Computed values

With PET-OMat-S (machine-learned potential), we obtain for Al2Ga2YLa (P-3m1) a lowest optical-branch frequency at the BZ center (negative for an imaginary mode) of 29.68 cm-1.
With DFT-r2SCAN, we obtain for Ag3Mg2Sc2 (R-3m) a per-atom electron population of the occupied Sc(3d) states of 2.0, a centre of gravity of the occupied Sc 3d states with respect to the Fermi energy of -1.73 eV, a per-atom electron population of the occupied Ag(4d) states of 9.8 and a centre of gravity of the occupied Ag 4d states with respect to the Fermi energy of -5.54 eV.
With HISS, we obtain for CuPt5Co4 (P4/mmm) (+3% biaxial strain in the (001) plane, other dimensions held) a net magnetic moment μ of 1.07 μ_B/atom.
With r2SCAN shifted to the HSE06 gap, we obtain for CrScLa2S6 (P21/c) a computed absorption edge offset above Eg of 0.14 eV, an absorption threshold for vertical transitions at α = 10 μm⁻¹ of 2.81 eV, a direct absorption coefficient at 589 nm of 0.25 per μm and an ideal solar conversion efficiency of a 0.5 micron thick PV cell without phonon-assisted absorption of 18.2 %.
Calculations on Ti7MnSr5Ba3O24 (Cm) with r2SCAN+U yield a per-atom electron population of the occupied Ba(5p) states of 5.9, a DOS-weighted average of E − E_VBM over occupied Ba 5p states of -10.12 eV, a per-atom electron population of the occupied Mn(3d) states of 4.8, a DOS-weighted average of E − E_VBM over occupied Mn 3d states of -4.04 eV, a per-atom electron population of the occupied Ti(3d) states of 1.9 and a DOS-weighted average of E − E_VBM over occupied Ti 3d states of -3.24 eV.
Calculations on ZnVO5P (C2/c) with r2SCAN+U yield a per-atom electron population of the occupied Zn(3d) states of 9.9, a DOS-weighted average of E − E_VBM over occupied Zn 3d states of -6.30 eV, a per-atom electron population of the occupied V(3d) states of 3.1, a DOS-weighted average of E − E_VBM over occupied V 3d states of -2.25 eV, a per-atom electron population of the occupied P(3p) states of 1.0 and a DOS-weighted average of E − E_VBM over occupied P 3p states of -7.32 eV.
Calculations on tungstic oxide (P21/c) with DFT-HSE06 yield an atomic volume of 13.7 Å3/atom. Experiment gives WO3 (P4/nmm) a volume of 13.83 Å³/atom (diffraction).
Calculations on PbSr4Se5 (I4/m) with r2SCAN + SOC yield a hole-band spin splitting of 0.00 meV, a VB spin-splitting coefficient α of 0.00 eV Å, a conduction band spin-splitting energy of 0.00 meV and a spin-splitting strength α in the conduction band of 0.00 eV Å.
With DFT-r2SCAN, we obtain for ZnPt5Ni2Y2 (P4/mbm) an average Bader volume of Y of 13.4 Å3, an average Bader volume of Ni of 11.2 Å3, an average Bader volume of Pt of 20.2 Å3 and an average Bader volume of Zn of 12.6 Å3.
Calculations on KTl2CaCl5 (Cmc21) with r2SCAN+rVV10 yield an average Bader charge of K of 0.85 e, an average Bader charge of Tl of 0.74 e, an average Bader charge of Ca of 1.60 e and an average Bader charge of Cl of -0.79 e.
Calculations on Ag4Mg7Ca3 (C2/m) with DFT-r2SCAN yield a real permittivity ε′ at 633 nm of -18 and a dielectric loss factor ε″ at 633 nm wavelength of 6.7.
Calculations on P21/c MoO2(100) on Imma BaAg2(011) with r2SCAN+rVV10 yield a work of interfacial separation of 1.21 J/m2, a shortest interfacial contact distance of 2.47 Å and a contact potential difference V_CPD of 2.07 eV.
Calculations on BaAu2In (P63/mmc) with DFT-r2SCAN yield a width of the photon-energy range with hyperbolic dispersion of 0.00 eV and an average interband dielectric loss factor ε″ over the 800–2500 nm band of 21.
With DFT-r2SCAN, we obtain for Al4InCuSe8 (C2) a Vzz(Cu) of 1.19 ×10²¹ V/m², an asymmetry parameter η of the Cu EFG tensor of 0.28, an abs(CQ) for Cu of 6.35 MHz, a maximum copper nuclear quadrupole resonance (NQR) frequency of 3.21 MHz, a Vzz(In) of 2.13 ×10²¹ V/m² and an asymmetry parameter η of the In EFG tensor of 0.36.
Calculations on CeLi2RbBr6 (R-3) with r2SCAN+U yield a ΔHf of -1.99 eV per atom.
With HSE06 + SOC, we obtain for positive charge carriers (holes) in β-zirconium nitride iodide a Seebeck coefficient at 900 K and a carrier concentration of 1e+18 cm⁻³ of 553 μV/K, a Seebeck coefficient at 900 K and a carrier concentration of 1e+19 cm⁻³ of 386 μV/K, a Seebeck coefficient at 900 K and a carrier concentration of 1e+20 cm⁻³ of 199 μV/K and a Seebeck coefficient at 900 K and a carrier concentration of 1e+21 cm⁻³ of 65 μV/K.
With r2SCAN+rVV10, we obtain for Ca4NS (P2/m) an E_above_hull of 88 meV per atom, a cohesive energy Ec of 3.99 eV per atom and a ρ_calc of 2.13 g/cc.
With r2SCAN + SOC, we obtain for ZrAg2CaF8 (Pmmm) a hole-band spin splitting of 0.00 meV, a VB spin-splitting coefficient α of 0.00 eV Å, a conduction band spin-splitting energy of 0.00 meV and a spin-splitting strength α in the conduction band of 0.00 eV Å.
Calculations on orthorhombic perovskite RhEuO3 with DFT-r2SCAN yield a K0 of 196 GPa.
Calculations on Dy on Pt's site in ZnPtF6 (R-3) with r2SCAN with HSE06 band edges (remark: further charges may be stable) yield a zero-phonon transition energy for electron capture by the q = 0 defect of 2.92 eV, a reorganization energy for electron capture by the q = 0 defect of 0.83 eV, a mean phonon energy of the q → q − 1 electron-capture transition with q = 0 of 62 meV, a S (Huang–Rhys, lower bound) for e⁻ capture at q = 0 of 13.4, a classical electron capture barrier for charge state 0 of 1.30 eV and an emission maximum assuming radiative electron capture by a center of charge 0 of 2.08 eV.
Calculations on a neutral oxygen monovacancy (next to 2 Ti) in Ti2ZrBa3O9 (Amm2) (30-atom cell, from the pure elements) with SevenNet-0 (machine-learned potential) yield an E_form of 5.24 eV.
With DFT-r2SCAN, we obtain for lead aluminate (Ama2) an average Bader volume of Pb of 24.0 Å3, an average Bader volume of Al of 3.5 Å3 and an average Bader volume of O of 17.1 Å3.
With DFT-HSE06, we obtain for Fe4RuIrAl6 (I4/mmm) (remark: doubtful) a ΔHf of -0.44 eV per atom.
Calculations on a film of InGaAs2 (100) [zincblende (110)] on InGaO3 (11-20) with r2SCAN+rVV10 yield a work of interfacial separation of 1.08 J/m2, a shortest interfacial contact distance of 2.12 Å and a dipole potential step across the interface of 0.718 eV.
Calculations on Li4Co3MnP4O16 (Pm) with r2SCAN+U yield a Vzz(Mn) of 3.16 ×10²¹ V/m², an asymmetry parameter η of the Mn EFG tensor of 0.51, an abs(CQ) for Mn of 25.2 MHz and a maximum manganese nuclear quadrupole resonance (NQR) frequency of 7.24 MHz.
With r2SCAN+rVV10, we obtain for Cs3Rb2NpS6 (C2/m) (remark: without LO-TO splitting) a highest optical phonon frequency at Γ of 337 cm-1.
With MS-B86bl, we obtain for Au3BiSe4 (C2/m) (remark: doubtful: it includes the strain energy of another functional's geometry) a ΔHf of -0.01 eV per atom.
Calculations on ordered W0.75Mo0.25Se2 (P-6m2) (+2.4% biaxial strain in the (0001) plane, other dimensions held) with GFN1-xTB (tight binding) (remark: doubtful: it relaxed to a cell whose proportions differ from the given one's by over 8%) yield a lowest optical-branch frequency at the BZ center (negative for an imaginary mode) of 12.58 cm-1.
With PBEsol+DMFT at 600 K with a fixed double counting, we obtain for CoMnLuSi2 (P4/nmm) (double counting: fixed, bands: pbesol, kelvin: 600) a magnetic-ion contribution to the states at the poorer edge of the DMFT gap (0 if there is no gap or a wide band sets it) of 0.00 %.
Calculations on InTaP2O12S (Cc) with DFT-r2SCAN yield an electron effective mass at 2° from the c axis of 2.2 m₀, an electron effective mass along b of 4.0 m₀ and an effective mass of electrons at an angle of 2° to the normal of the (100) plane of 49 m₀.
With r2SCAN+rVV10, we obtain for C10H10Cl2Cr2N2O6 (P21/c) a N–H nearest-neighbor distance of 1.03 Å, a H–C nearest-neighbor distance of 1.08 Å, a C–C nearest-neighbor distance of 1.38 Å, a Cr–O nearest-neighbor distance of 1.60 Å and a Cr–Cl nearest-neighbor distance of 2.18 Å.
With LDA+SOC, we obtain for HgBeS2 (R3m) an effective mass of electrons of 0.13 m₀.